Barium
Electron affinity: 0.14 eV

Lanthanum
Electron affinity: 0.56 eV

Cerium
Electron affinity: 0.60 eV

Praseodymium
Electron affinity: 0.11 eV

Neodymium
Electron affinity: 0.097 eV

Europium
Electron affinity: 0.12 eV